Simulation summary

compound	symmetry	system	functional	remark	result	observed
CsBiOF2	C2/m	-	r²SCAN	-	volume per atom 21 Å^3/atom	-
Na2InGaTe4	I-42m	-	HSEsol	-	net spin moment 0.0 μB per atom	-
Nb2AlC MAX phase	-	-	LDA	-	density of states within about 0.2 eV of the Fermi energy 0.398 states/eV per atom	-
layered lithium niobite	-	-	LDA	-	E_form -2.7 eV atom⁻¹	-
SiI2 (silicon diiodide)	P-3m1	-	r2SCAN+rVV10, averaged at 300 K	-	mean hole effective mass mh* 0.97 m0	-
VTcOF5	P2/c	-	r2SCAN+U	-	maximum local magnetic moment 1.52 Bohr magnetons; saturation magnetisation μ_0M_s 0.00 T; energy of the lowest non-ferromagnetic order relative to the ferromagnetic state -144 meV per magnetic atom	-
YCoC	P4_2/mmc	-	PBE	-	volume per atom 15 Å^3/atom	-
RbCdSb	P6_3/mmc	-	r²SCAN	-	net spin moment 0.0 μB per atom	-
gamma-gallium	-	(131)-oriented surface	r²SCAN	-	vacuum work function 4.2 eV	Ga (Cmce): work function 4.2 eV
AlCr3O6	R3	-	r2SCAN+U	-	maximum local magnetic moment 2.45 Bohr magnetons; saturation magnetisation μ_0M_s 0.37 T; energy of the lowest non-ferromagnetic order relative to the ferromagnetic state -45 meV per magnetic atom	-
ZrS2 (zirconium disulfide)	P-3m1	(0001) plane strained biaxially by -0.75%	PBE+D3(BJ)	-	static εr 37	unstrained ZrS2 (P-3m1): static permittivity 34.5 (in the basal plane, infrared reflectivity)
BaMn3P3	Pmm2	-	r²SCAN	-	volume per atom 21 Å^3/atom	-
LiNiPd2	Cmmm	-	r²SCAN	-	volume per atom 13 Å^3/atom	-
HfBeB	P-6m2	-	r²SCAN	-	volume per atom 11 Å^3/atom	-
Ti4O7	C2/m	-	r2SCAN+rVV10	-	width of the transparency window above the lowest plasmon 0.66 eV; hyperbolic bandwidth 1.22 eV; CIELAB chroma 27; L* 56; red–green coordinate a* 6; colour coordinate b* 27	-
TaSeCl3	Cmce	-	HSE06	-	calculated minimum vertical gap between the valence and conduction bands 1.20 eV	-
Al4As3P	P-43m	-	GW (G₀W₀@PBE)	-	calculated bandgap 1.9 eV	-
AgAl	I4_1/amd	-	PBEsol	-	elastic-constant Debye temperature TD 188.8 K	-
LiMg2AlTe4	I-4	-	HSEsol	-	volume per atom 31 Å^3/atom	-
ordered Ti0.25Zr0.75N	P4/mmm	-	PBEsol	-	phonon contribution to the basal-plane electrical resistivity at 300 K 23.08 micro-ohm cm; e-ph resistivity at 300 K (I ∥ c) 18.83 micro-ohm cm; λe-ph 1.021; electron mean free path at 300 K 3.729 nm	-
LuCr3Se6	R-3	-	r2SCAN+rVV10	-	maximum local magnetic moment 2.94 Bohr magnetons; saturation magnetisation μ_0M_s 0.48 T; energy of the lowest non-ferromagnetic order relative to the ferromagnetic state 18 meV per magnetic atom	-
Cu2SSe	P3m1	+1.5% biaxial strain in the (0001) plane, other dimensions held	LDA	-	density of states within about 0.4 eV of the Fermi energy 0.317 states/eV per atom; E(ε) − E(0) 5.016 meV per atom; average in-plane stress (σxx + σyy)/2 (tensile > 0) 3.255 GPa	-
RbTlWO4	C2	-	r²SCAN	without LO-TO splitting	ω_max(Γ) 942 cm-1	-
B2 AuZn	Pm-3m	-0.5% uniaxial strain parallel to [111]	PBEsol	-	density of states within about 0.2 eV of the Fermi energy 0.233 states/eV per atom; Fermi-surface average of vF 15.21 10⁵ m/s; direction-averaged Drude plasma frequency 9.506 eV; unscreened plasma energy in the basal plane 9.484 eV; free-carrier plasma energy in the c direction 9.551 eV; direction-averaged ρλ 8.095 10⁻¹⁶ Ω m²	-
HgSeO2F	P-1	-	r2SCAN+rVV10	-	crystal density 6.14 g/cm³; ΔE vs. competing phases 29 meV per atom; cohesive energy 2.98 eV atom⁻¹	-
Na3Ti2O2(PO4)2F	Fmm2	-	r²SCAN	-	volume per atom 12 Å^3/atom	-
VN2	I4/mcm	-	r²SCAN	-	crystal density 5.76 g/cm³; ΔE vs. competing phases 426 meV per atom; cohesive energy 5.23 eV atom⁻¹; electronic DOS g(EF) 0.13 per eV per atom	-
L12 scandium trialuminide	-	-	r²SCAN	-	intrinsic resistivity at 300 K 6 micro-ohm cm	-
ThHf2Te6	P-31m	-	HSE06	-	calculated minimum vertical gap between the valence and conduction bands 1.51 eV	-
cubic strontium fluoride	Fm-3m	(001) plane strained biaxially by -2.4%	PBEsol	-	lowest zone-center optical phonon frequency (negative if imaginary) 231.6 cm-1; average κL at 300 K 11.86 W/(m K); lattice contribution to the thermal conductivity normal to the c axis at 300 K 11.92 W/(m K); c-axis κ_lat at 300 K 11.74 W/(m K); mean phonon thermal conductivity κph at 300 K, excluding phonon-isotope scattering 11.88 W/(m K)	SrF2 (Fm-3m): thermal conductivity 8 W/(m K) (undoped); unstrained SrF2 (Fm-3m): thermal conductivity 8.5 W/(m K) (single crystal); unstrained SrF2 (cubic, Fm-3m): thermal conductivity 8.3 W/(m K) (single crystal, 300 K)
Cd2B2O5 (cadmium pyroborate)	P-1	-	r2SCAN+rVV10	-	crystal density 5.22 g/cm³; ΔE vs. competing phases 7 meV per atom; cohesive energy 5.37 eV atom⁻¹	-
NH4Br2	I4mm	-	r2SCAN+rVV10	-	net spin moment 0.0 μB per atom	-